DFT results

## NaTlUS₃ [P2₁/m, #11]
r²SCAN+rVV10 results
g(EF): 0.33 per eV per atom

## BaZn₂Ga₃ [P6/mmm, #191]
DFT-r2SCAN results
Vzz(Ba): 5.65 ×10²¹ V/m²
electric field gradient asymmetry η at the barium nucleus: 0.00
magnitude of e²qQ/h at the Ba site: 32.2 MHz
highest NQR transition frequency for Ba: 16.1 MHz
Vzz(Zn): -3.71 ×10²¹ V/m²
electric field gradient asymmetry η at the zinc nucleus: 0.00

## orthorhombic SrRuO₃
PBEsol+DMFT results
largest long-lived d-shell local moment in the paramagnetic state: 1.180 μB
instantaneous d-shell moment (maximum over sites): 1.844 μB
quasiparticle mass enhancement: 2.486

## Ca₂Ir₄SnGe₃ [P-4m2, #115]
DFT-r2SCAN results
5d-projected electron count per Ir site in the occupied bands: 8.3
band center ε_5d − EF of occupied Ir states: -2.98 eV
5s-projected electron count per Sn site in the occupied bands: 1.4
band center ε_5s − EF of occupied Sn states: -8.32 eV
5p-projected electron count per Sn site in the occupied bands: 2.7
band center ε_5p − EF of occupied Sn states: -4.19 eV

## interface between platinum(111) and M′-fergusonite-structured yttrium tantalate (−111)
r²SCAN+rVV10 with HSE06 band edges results
Schottky barrier Φn: 2.62 eV

## PtPd₅GeSi₂ [Amm2, #38], Cu_Pd (site 3 of 3), site fraction 1/20
HSE12s results
density of states within about 0.4 eV of the Fermi energy: 0.143 states/eV per atom

## LaZnGa₂Al₄ [P4/mmm, #123]
optB86b-vdW results
mean atomic volume: 19 A^3/atom

## TaNb₃Te₈ [P-6m2, #187]
DFT-HSE06 results
maximum magnitude of the atomic-sphere moment μ(Nb): 0.68 μB
maximum magnitude of the atomic-sphere moment μ(Ta): 0.42 μB

## AgAlSe2 [R-3m]
DFT-r2SCAN results
Vzz(Se): 8.50 ×10²¹ V/m²
electric field gradient asymmetry η at the selenium nucleus: 0.00

## Ba₄Mg₂PtAuSn₄ [Imm2, #44]
r²SCAN+SOC results
formation enthalpy: -0.7 eV/atom

## rock-salt LiCl [Fm-3m]
RPBE results
remark: without LO-TO splitting
highest optical phonon frequency at Γ: 130 cm^-1
lab value: LiCl (Fm-3m): highest zone-centre phonon = 201 cm⁻¹ (film, far-infrared transmission)

## Sc₂SbPO₆ [R3m, #160]
DFT-r2SCAN results
aggregate shear-wave velocity VS: 2.843 km s⁻¹
Debye characteristic temperature from elastic data: 389.0 K

## Sr₂MgZn [R3m, #160], (11-20)-oriented surface, 9.5-Å-thick slab
DFT-PBEsol results
density of states within about 0.2 eV of the Fermi energy: 1.088 states/eV per atom

## Ta₂Ru₃Ga [Cmmm, #65]
DFT-r2SCAN results
plasma frequency: 3.58 eV
r.m.s. Fermi speed: 3.65 ×10⁵ m/s
interconnect figure of merit ρλ: 15.4 ×10⁻¹⁶ Ω m²
ωp,min: 1.61 eV
maximum Drude plasma frequency: 4.91 eV
ρ0λ along the best axis: 8.19 ×10⁻¹⁶ Ω m²

## Fe₃GaSn₂ [P6/mmm, #191]
DFT-r2SCAN results
11 component of the elastic stiffness tensor in Voigt notation: 205 GPa
12 component of the elastic stiffness tensor in Voigt notation: 81.4 GPa
13 component of the elastic stiffness tensor in Voigt notation: 39.7 GPa
33 component of the elastic stiffness tensor in Voigt notation: 228 GPa
44 component of the elastic stiffness tensor in Voigt notation: 50.4 GPa

## HfZrO [P21/c]
DFT-r2SCAN results
g(EF): 0.30 per eV per atom